First-principles data

Within r2SCAN+rVV10 with HSE06 band edges, a substitutional Sr impurity at the K site (Sr_K) in potassium hexaiodotellurate(IV) [P21/c, No. 14] (remark: further charges may be stable) is found to have a (+1/0) defect level above the top of the valence band of 1.39 eV and a (+1/0) defect level below the bottom of the conduction band of 0.78 eV.
PtIrW2 [Cmmm, No. 65] was studied in PET-OMat-S (machine-learned potential), where its Debye temperature from elastic constants equals 374.2 K.
VRh7 [Fm-3m] was studied in GGA-PBEsol, where its near-Fermi-level density of states (DOS, window half-width ≈ 0.2 eV) equals 0.947 states/eV per atom.
Ni2Co3 [R-3m, No. 166] was studied in r2SCAN + SOC, where its orbital magnetic moment of nickel with spins along c equals 0.043 μ_B and its Ni orbital moment for magnetization along the a axis equals 0.042 μ_B.
Ba2Cu3AgO4 [C2/m] was studied in MACE-MPA-0 (machine-learned potential), where its isotropic shear modulus μ (Hill approximation) equals 16.77 GPa, its Hill-averaged Young's modulus equals 45.99 GPa, its maximum phonon frequency at Γ (simulation cell) equals 564.4 1/cm, its mixing energy relative to BaCu2O2 and BaAg2O2 in the I41/amd structure equals -2.005 meV per atom, its isotropic Poisson ratio (VRH) equals 0.371 and its longitudinal acoustic velocity (polycrystalline average) equals 3.688 km s⁻¹.
Within r²SCAN, Sr3Be2O5 [P21/c] is found to have an elastic modulus c46 of 28.0 GPa.
Within r2SCAN+rVV10, Bi2Ca4Te [I-42d, No. 122] is found to have a Bi quadrupolar coupling magnitude of 124 MHz, a highest NQR transition frequency for Bi of 20.1 MHz, a Vzz(Te) of 5.21 ×10²¹ V/m² and a Te-site field-gradient asymmetry parameter of 0.00.
Within r²SCAN, a (100)-oriented ordered Mg0.5Zn1.5Ga surface [Immm, No. 71] (MgZn3Ga2 termination above MgZn3Ga2) is found to have an isotropic surface stress f (tensile positive) of 1.6 N/m.
Within HSE, C4H18Ca2Cl4O8 [P21/c, No. 14] is found to have a calculated Eg^dir of 6.79 eV and a bandgap calculated with spin–orbit coupling (SOC) of 6.79 eV.
Ni2CoMo [I-4m2, No. 119] was studied in r2SCAN + SOC, where its anisotropy constant K equals -0.60 MJ/m³ and its magnetic anisotropy ΔE equals -0.17 meV per magnetic atom.
Ag3Sn [P63/mmc] was studied in r2SCAN+rVV10, where its ρ equals 9.94 g/cm³, its energy above the convex hull of competing phases equals 3 meV per atom, its cohesive energy (E_coh) equals 3.24 eV/atom and its total DOS at the Fermi energy equals 0.26 per eV per atom. In the lab, Ag3Sn (Cu3Ti type (oP8), Pmmn) shows a density of 9.93 g/cm³.
Within r²SCAN, Sn3NiMn2 [Cmmm, No. 65] is found to have a ρ of 7.61 g/cm³.
Within HISS, PdNi7Ge4 [P-3m1] is found to have a near-Fermi-level density of states (DOS, window half-width ≈ 0.4 eV) of 0.339 states/eV per atom.
Within optB88-vdW, antifluorite dilithium telluride [Fm-3m, No. 225] is found to have a volume per atom of 23 Å³/atom. Measurements on Li2Te (Fm-3m) find a volume of 22.93 Å³/atom (diffraction).
MnAgZn4 [P4/mmm] was studied in r²SCAN, where its bare plasma frequency ωpl equals 6.44 eV, its √⟨v_F²⟩ equals 8.40 ×10⁵ m/s, its figure of merit ρ0λ equals 11.4 ×10⁻¹⁶ Ω m², its minimum plasma frequency equals 6.12 eV, its plasma frequency along the direction where it is highest equals 6.59 eV and its ρλ along the most favorable axis equals 10.7 ×10⁻¹⁶ Ω m².
Within r2SCAN+rVV10, melt-quenched amorphous Ge–Te–S (13 at.% Ge, 37 at.% Te and 50 at.% S) (remark: a learned potential made the glass) is found to have a mass density of 3.952 g/cm³, a Young's modulus (Y) of 15.8 GPa, a mean coordination number of 2.32, an average bond distance of 2.402 Å and an energy of formation from the elements of -0.0311 eV/atom.
RbKRe2O8 [C2/m] was studied in r²SCAN, where its calculated direct band gap with SOC equals 4.87 eV.
Within r2SCAN+rVV10, Ca4SbAsI2 [P2/m, No. 10] is found to have an average electron effective mass of 0.47 m_e.
Al4Cu9Ca [I4/mcm, No. 140] was studied in r²SCAN, where its Re εr at 633 nm wavelength equals -11 and its ε2 at 633 nm equals 11.
SbI2Cl [Pnma] (light: 405, lifetime: 1, gap: HSE06, bands: semilocal) was studied in a photovoltaic cell's simulation (drift-diffusion, with HSE06's gap and AMSET on r2SCAN's bands), where its power conversion efficiency under 405 nm laser illumination equals 4.0 %, its Voc under 405 nm laser irradiation equals 2.24 V, its Isc per watt of incident laser power at 405 nm equals 40 mA/W and its FF (laser, λ = 405 nm) equals 45 %.
Within r2SCAN+rVV10 shifted to the HSE06 gap, BiClF8 [P-1] is found to have a RI (long-wavelength limit) of 1.64, a clamped-ion dielectric permittivity ε(∞) of 2.68, a real part of the complex refractive index at 589 nm of 1.66, a birefringence Δn at long wavelengths of 0.183, an optical anisotropy Δn (589 nm) of 0.195 and an Abbe number Vd of 32.
Within PET-OMAD-S (machine-learned potential), AlBiTe3 [P21/m, No. 11] (remark: without LO-TO splitting) is found to have a highest Γ-point phonon frequency of 284 1/cm.
The 193Ir Mössbauer spectrum of Sr2Ir2Al3 [C2/m] was studied in r²SCAN, where its Ir Mössbauer shift δ (w.r.t. Ir metal) equals 0.94 mm/s.
Within r²SCAN, Cu2Ti2GeSiAs2 [P-4m2, No. 115] is found to have a ΔHf of -0.5 eV/atom.
Sr3BN3 [P4/mmm, No. 123] was studied in r2SCAN, harmonic, where its min ω_opt(Γ) (r2SCAN, < 0 if imaginary) equals 71 1/cm, its highest zone-centre mode frequency from r²SCAN, neglecting LO–TO splitting equals 1697 1/cm, its DFT (r2SCAN) frequency of the lowest-lying period-doubling lattice mode (imaginary taken as negative) equals 13 1/cm, its largest imaginary phonon frequency (r2SCAN, given as negative, 0 if none) equals 0 1/cm, its maximum phonon frequency (r2SCAN) equals 1740 1/cm and its average phonon frequency (r2SCAN) equals 347 1/cm.
Within r²SCAN, Sc3SbO7 [Cmcm, No. 63] is found to have a mean atoms-in-molecules (AIM) basin volume for Sc of 8.7 Å^3, a mean atoms-in-molecules (AIM) basin volume for Sb of 8.6 Å^3 and a mean atoms-in-molecules (AIM) basin volume for O of 13.0 Å^3.
nickel monophosphide [Cmc21, No. 36] was studied in r²SCAN, where its unscreened Drude ħω_p equals 2.74 eV, its unscreened plasma energy (minimum over polarisation directions) equals 2.08 eV, its lowest plasmon energy ħω_pl equals 21.53 eV, its fraction of incident sunlight absorbed by an opaque specimen equals 43 %, its T_vis of a 10 nm film equals 22 % and its hyperbolic spectral bandwidth Δ(ħω) equals 0.00 eV.
Within PET-OMAD-S (machine-learned potential), pyrite-type magnesium ditelluride is found to have an isotropic Poisson ratio (VRH) of 0.257, a longitudinal acoustic velocity (polycrystalline average) of 3.670 km s⁻¹, a transverse elastic wave velocity in the polycrystal of 2.098 km s⁻¹ and a Debye temperature from elastic constants of 227.1 K.
hcp dysprosium [P63/mmc, No. 194] was studied in r²SCAN, where its elastic constant C33 equals 81.6 GPa, its elastic constant C44 equals 25.3 GPa and its elastic constant C66 equals 26.0 GPa. As measured, it has a C33 of 78.6 GPa (hexagonal, single crystal, 298 K), a C44 of 24.3 GPa (single crystal) and a C66 of 26.4 GPa (hexagonal, single crystal, 4.2 K).
Within r²SCAN, palladium monoselenide [P63/mmc, No. 194] is found to have a product of resistivity and electron mean free path along the least favourable axis of 18.2 ×10⁻¹⁶ Ω m².
Within r2SCAN+rVV10, PbCs4O4 [P21/c, No. 14] is found to have a 2p-projected electron count per O site in the occupied bands of 5.1 and a centre of gravity of the occupied O 2p states with respect to the top of the valence band of -0.76 eV.
Pd8Zn2P [P4/mmm] was studied in r²SCAN, where its interband ε2 at 3 eV equals 12 and its interband ε2 at 5 eV equals 5.2.